formula  symmetry  case  experiment  functional  remark  result
InGaAsSb  R3m, No. 160  Pb-for-In substitution, 1 in 7  -  DFT (PBE)  -  lattice constant a 4.408 Å; lattice constant c 21.77 Å; mean distance from the doped site to its 4 nearest neighbours 2.855 Å; change in volume per atom 1.475 %
Mg2ZnF6  P42/mnm, No. 136  -  -  r2SCAN meta-GGA  -  computed least direct gap 6.51 eV
RbInTe2  I4/mcm, No. 140  -  -  DFT (PBEsol)  -  bulk modulus 18 GPa
PbI2  -  sheet, +2% biaxial strain in its plane  -  DFT (PBE)  -  energy relative to the unstrained cell 2.580 meV/atom; mean in-plane stress, positive in tension 0.334 N/m
NaBC  R3m, No. 160  -  -  DD-RSH-CAM  -  computed excess of the least direct gap over the band gap by DD-RSH-CAM 0.35 eV
CdZnSSe  P3m1, No. 156  on the lattice of HgZnSSe  -  PET-OMAD-S (machine-learned potential)  -  bulk modulus 57 GPa
RbMnTe2  I-4m2, No. 119  -  -  DFT (PBE)  -  largest atomic moment 3.84 μB; magnetisation 0.33 T; size of the spin polarisation at Fermi level 100 %; lead of parallel spins over the best other order 42 meV per magnetic atom
ordered Ga0.5Al0.5N  P3m1, No. 156  -  -  DFT (PBEsol)  -  lowest optical phonon at the zone centre (negative if imaginary) 116.1 cm⁻¹; mean lattice thermal conductivity at 300 K 134.6 W/(m K); lattice thermal conductivity across the c axis at 300 K 163.0 W/(m K); lattice thermal conductivity along the c axis at 300 K 77.86 W/(m K); mean lattice thermal conductivity at 300 K with a single isotope of each element 143.9 W/(m K)
TaMoO4  P2/c  -  -  r2SCAN+rVV10  -  density 8.14 g/cm³; cohesive energy 6.89 eV/atom
cubic BaF2  Fm-3m  -  density 4.89 g/cm³ (fluorite, single crystal), cohesive energy 5.29 eV per atom (fluorite)  r2SCAN meta-GGA  -  density 4.90 g/cm³; energy above competing phases -848 meV/atom; cohesive energy 5.45 eV/atom
Sc5Pt9Si7  P-6, No. 174  -  -  r2SCAN meta-GGA  -  spin polarisation of the current, negative for the minority spin 0.0 %; lowest plasma frequency of any direction 1.13 eV; highest plasma frequency of any direction 1.80 eV; resistivity times mean free path 69.9 10⁻¹⁶ Ω m²; resistivity times mean free path, along the best axis 42.7 10⁻¹⁶ Ω m²; resistivity times mean free path, along the worst axis 102.6 10⁻¹⁶ Ω m²
niggliite (PtSn)  -  -2.4% biaxial strain in the (0001) plane  -  DFT (PBEsol)  -  density of states within about 0.2 eV of the Fermi level 0.378 states/eV per atom; mean Fermi velocity 9.109 10⁵ m/s; Drude plasma energy (mean over directions) 7.316 eV; Drude plasma energy (in the basal plane) 7.936 eV; Drude plasma energy (along c) 5.885 eV; resistivity times mean free path, ρλ (mean over directions) 10.09 10⁻¹⁶ Ω m²
OsP2  Immm, No. 71  -  OsP2 (Pnnm): volume 14.45 Å³/atom (120 K, diffraction)  DFT (PBEsol)  -  volume 15 Å³ per atom
TiVC2  P4/mmm, No. 123  -  -  DFT-LDA  -  density of states within about 0.2 eV of the Fermi level 0.407 states/eV per atom; mean Fermi velocity 4.427 10⁵ m/s
α-WC  -  +2.25% biaxial strain in the (10-10) plane, other dimensions held  -  DFT (PBEsol)  -  lowest optical phonon at the zone centre (negative if imaginary) 517.7 cm⁻¹; electron-phonon coupling constant λ 0.168; electrons' mean free path at 300 K 23.56 nm
NaFe4Al8  I4/mmm  -  -  r2SCAN meta-GGA  -  largest atomic moment 2.11 μB; magnetisation 0.48 T; size of the spin polarisation at Fermi level 21 %; lead of parallel spins over the best other order 24.1 meV per magnetic atom
Hf3CN2  Immm, No. 71  -  -  SevenNet-l3i5 (machine-learned potential)  -  lowest optical phonon at the zone centre (negative if imaginary) 110.8 cm⁻¹
BiInTe2  R-3m  -  -  r2SCAN+rVV10  -  density 7.33 g/cm³; energy above competing phases 43 meV/atom; cohesive energy 2.84 eV/atom; states at Fermi level 0.03 per eV per atom
Hf3O2Se2S2  P-3m1, No. 164  -  -  r2SCAN+rVV10  -  computed least direct gap 2.00 eV
La2InGe2  P4/mbm, No. 127  -  -  r2SCAN meta-GGA  -  net moment 0.0 μB per atom
ordered Sn0.2Si0.8C  P3m1, No. 156  N-for-C substitution (site 3 of 5), 1 in 15  -  HSEsol  -  computed widest gap near the Fermi level 1.030 eV; computed gap between filled and empty levels 0.000 eV
LiCdVO4  Cmcm, No. 63  -  -  r2SCAN+U  -  density 4.53 g/cm³; energy above competing phases -10 meV/atom
rock-salt NaCl  -  at 6 GPa  NaCl (halite, Fm-3m) at ambient pressure: thermal conductivity 6.5 W/(m K) (298 K)  DFT (PBEsol)  doubtful  mean lattice thermal conductivity at 300 K 14.23 W/(m K); mean lattice thermal conductivity at 300 K with a single isotope of each element 14.57 W/(m K)
CsAuPb4  I4/mcm, No. 140  -  -  r2SCAN meta-GGA  -  energy of formation -0.2 eV per atom
3C-SiC  -  at 6 GPa  SiC (zincblende, F-43m) at ambient pressure: electron mass 0.31 m_e  GFN1-xTB (tight binding)  -  mean electron mass 0.42 electron masses
hexagonal VB2  -  -  bulk modulus 322 GPa  DFT (PBE)  -  bulk modulus 284 GPa
K2CdGe5S12  P1, No. 1  -  -  r2SCAN+rVV10  -  net moment 0.0 μB per atom
NaYMo2O8  I-4  -  -  HSE06 hybrid DFT  -  volume 13 Å³ per atom
Dy2NiAs2  P63/mmc, No. 194  -  -  r2SCAN meta-GGA  -  volume 20 Å³ per atom
InAl2PAs2  I-4m2, No. 119  +1.5% biaxial strain in the (001) plane  -  DFT (PBEsol)  without LO-TO splitting  top optical phonon 386 cm⁻¹
GaBAs2  R3m, No. 160  +1.5% uniaxial strain along [0001]  -  DFT (PBEsol)  -  lowest optical phonon at the zone centre (negative if imaginary) 80.85 cm⁻¹
B3N2P  I-4m2, No. 119  -  -  DFT-LDA  -  mean electron mass 0.41 electron masses